Simulation summary

SrHg6Te in Cmcm by r²SCAN+rVV10 -> cell volume per atom 28 A^3/atom
RbF$_{3}$ in Pa-3, No. 205, ISPIN = 1 by r²SCAN -> cell volume per atom 20 A^3/atom
MnCuSn in P4/nmm, No. 129 by r²SCAN -> cell volume per atom 18 A^3/atom
BN in F-43m by r²SCAN -> cell volume per atom 6 A^3/atom; vs experiment: volume 5.91 Å³/atom (diffraction)
cesium iodide in Fm-3m, No. 225 by revTPSS -> cell volume per atom 60 A^3/atom; vs experiment: CsI (Pm-3m): volume 47.62 Å³/atom (diffraction)
YAu6In in P4/mmm by GGA-PBE -> cell volume per atom 20 A^3/atom
CuAuF5 in C2/c by GGA-PBE -> cell volume per atom 15 A^3/atom; vs experiment: CuAuF5 (P-1): volume 13.74 Å³/atom (diffraction)
LaAuGe in P63mc, +0.75% biaxial strain in the (0001) plane by r²SCAN -> cell volume per atom 24 A^3/atom; vs experiment: unstrained LaAuGe (P63mc): volume 23.45 Å³/atom (diffraction)
Ta2WIr in P4/mmm by GGA-PBE -> cell volume per atom 17 A^3/atom
NaInSe$_{2}$ in Fdd2, No. 43 by r²SCAN+rVV10 -> cell volume per atom 27 A^3/atom; vs experiment: NaInSe2 (R-3m): volume 23.79 Å³/atom (diffraction)
B2 TaW by GGA-PBE -> cell volume per atom 17 A^3/atom
Ti$_{2}$VC$_{3}$ in I4/mmm, No. 139 by LDA -> cell volume per atom 9 A^3/atom
orthorhombic antiperovskite Ca$_{3}$SiO in Pnma, No. 62 by GGA-PBE -> cell volume per atom 21 A^3/atom; vs experiment: volume 20.98 Å³/atom (diffraction)
La$_{2}$NH$_{3}$ in R3m, No. 160 by r²SCAN -> cell volume per atom 16 A^3/atom
Sr$_{3}$CdO$_{4}$ in Pm-3m, No. 221 by PET-OMAD-S (machine-learned potential) -> cell volume per atom 16 A^3/atom
Li$_{2}$TcO$_{3}$ in C2/m, No. 12 by r²SCAN -> cell volume per atom 9 A^3/atom
TaNbSn in Pnma, No. 62 by r²SCAN -> cell volume per atom 19 A^3/atom
LaPd6In8Pb2 in I4/mmm by r²SCAN -> cell volume per atom 21 A^3/atom
bcc rubidium, at 3 GPa by SevenNet-0 (machine-learned potential) -> cell volume per atom 58 A^3/atom; vs experiment: Rb (Im-3m) at ambient pressure: volume 88.56 Å³/atom (90 K, diffraction)
silicon carbide in P6$_{3}$/mmc, No. 194 by LDA -> cell volume per atom 8 A^3/atom; vs experiment: SiC (R3m): volume 10.33 Å³/atom (diffraction)
YInGa$_{2}$Al$_{2}$N$_{6}$ in Cm, No. 8 by SevenNet-0 (machine-learned potential) -> cell volume per atom 13 A^3/atom
antiperovskite MgCNi$_{3}$ by GGA-PBE -> cell volume per atom 11 A^3/atom
BiReO$_{4}$ in Cmcm, No. 63 by GGA-PBE -> cell volume per atom 14 A^3/atom; vs experiment: volume 13.20 Å³/atom (diffraction)
RbAuF4 in P4/mbm by r²SCAN -> cell volume per atom 19 A^3/atom; vs experiment: RbAuF4 (I4/mcm): volume 18.86 Å³/atom (diffraction)